When TlAgTe (space group Pnma, orthorhombic) is calculated with r2SCAN, the volume is 28.5 Å^3/atom. Experimentally, it has a volume of 27.44 Å³/atom (diffraction).
We ran r2SCAN on VCu3O6 (space group Cmc2_1, orthorhombic) and found that its nearest-neighbour bond length d(V–O) is 1.66 Å and its nearest-neighbour bond length d(Cu–O) is 1.83 Å.
We ran PET-OMAD-S (machine-learned potential) on HfZrGe (space group P4/nmm) and found that its elastic stiffness c11 is 134.0 GPa, its elastic stiffness c12 is 137.0 GPa, its elastic stiffness c13 is 75.32 GPa, its elastic stiffness c33 is 254.7 GPa and its elastic stiffness c44 is 65.34 GPa.
We ran r2SCAN on InNaP2O7 (space group P2_1/c, monoclinic) and found that its effective mass of holes in the c direction is 1.6 mₑ, its hole effective mass along the b axis is 4.2 mₑ and its hole effective mass along a* is 39 mₑ.
We ran r2SCAN and r2SCAN+rVV10 on potassium hydrogen cyanamide (space group P2_12_12_1, orthorhombic) (remark: signs depend on the cell's orientation) and found that its r41^ion is 0.44 pm/V, its r63^ion is 0.43 pm/V and its r52^ion is 0.42 pm/V.
We ran r2SCAN on InZn3Ag4La2 (space group P-4m2, tetragonal) and found that its average Bader charge of La is 1.57 e, its average Bader charge of Ag is -0.70 e, its average Bader charge of Zn is -0.12 e and its average Bader charge of In is 0.02 e.
We ran HSE06+SOC on hexagonal copper(II) sulfide and found that its a-axis Seebeck coefficient α_a (undoped, T = 300 K) is 4 μV/K, its a-axis Seebeck coefficient α_a (undoped, T = 600 K) is 9 μV/K, its a-axis Seebeck coefficient α_a (undoped, T = 900 K) is 15 μV/K, its thermopower S (undoped, c direction, 300 K) is 4 μV/K and its thermopower S (undoped, c direction, 900 K) is 17 μV/K.
We ran r2SCAN on Ca4AgAuN2 (space group Amm2) and found that its plasma frequency is 0.85 eV, its square root of the mean-square Fermi velocity is 3.66 ×10⁵ m/s, its product of resistivity and mean free path is 286 ×10⁻¹⁶ Ω m², its lowest free-carrier plasma energy is 0.10 eV, its largest principal plasma frequency is 1.08 eV and its resistivity scaling figure of merit ρλ for the best axis is 186 ×10⁻¹⁶ Ω m².
When Ti4Rh7Ge6 (space group Im-3m) is calculated with r2SCAN, the rigidity modulus is 88.6 GPa, the Young modulus is 231 GPa, the Poisson's ratio is 0.30, the mass density is 8.84 g/cc, the bulk modulus B is 193 GPa and the elastic anisotropy index Aᵁ is 0.00.
We ran HSE06 on CaCrO3 (space group Pnma) and found that its computed minimum direct band gap is 2.34 eV.
We ran r2SCAN on In4PtBa (space group Cmcm, orthorhombic) and found that its nearest-neighbour bond length d(Pt–In) is 2.67 Å, its minimum In–In interatomic distance is 2.98 Å and its nearest-neighbour bond length d(Ba–In) is 3.43 Å.
When U2CsO4F5 (space group Cmcm, orthorhombic) is calculated with r2SCAN shifted to the HSE06 gap, the static index of refraction (electronic only) is 1.60, the high-frequency dielectric constant is 2.57, the index of refraction n for 589 nm light is 1.62, the Δn (long-wavelength limit) is 0.180, the birefringence at a wavelength of 589 nm is 0.183 and the Abbe number V_d is 54.
When Ni2Sn (space group Fd-3m) is calculated with PBEsol, the min. optical phonon freq. at Γ (imag. as negative) is -79.55 cm^-1.
We ran r2SCAN on Ti3CAs (space group Cmcm) and found that its plasma frequency is 3.04 eV, its square root of the mean-square Fermi velocity is 3.25 ×10⁵ m/s, its product of resistivity and mean free path is 18.2 ×10⁻¹⁶ Ω m², its lowest free-carrier plasma energy is 2.34 eV, its largest principal plasma frequency is 3.83 eV and its resistivity scaling figure of merit ρλ for the best axis is 11.7 ×10⁻¹⁶ Ω m².
When Pm2Cl3 (space group C2/m, monoclinic) is calculated with r2SCAN+rVV10 shifted to the HSE06 gap, the static index of refraction (electronic only) is 2.77, the high-frequency dielectric constant is 7.70, the index of refraction n for 589 nm light is 2.05, the Δn (long-wavelength limit) is 0.182, the birefringence at a wavelength of 589 nm is 0.726 and the direct-transition absorption onset at α = 1 × 10⁴ cm⁻¹ is 1.17 eV.
We ran HSE06 on ferroelectric strontium bismuth tantalate and found that its static dielectric constant ε_0 is 72.3. Experimentally, SrBi2Ta2O9 (Cmc21) has a static permittivity of 180 (orthorhombic, ceramic, 298 K, approximate).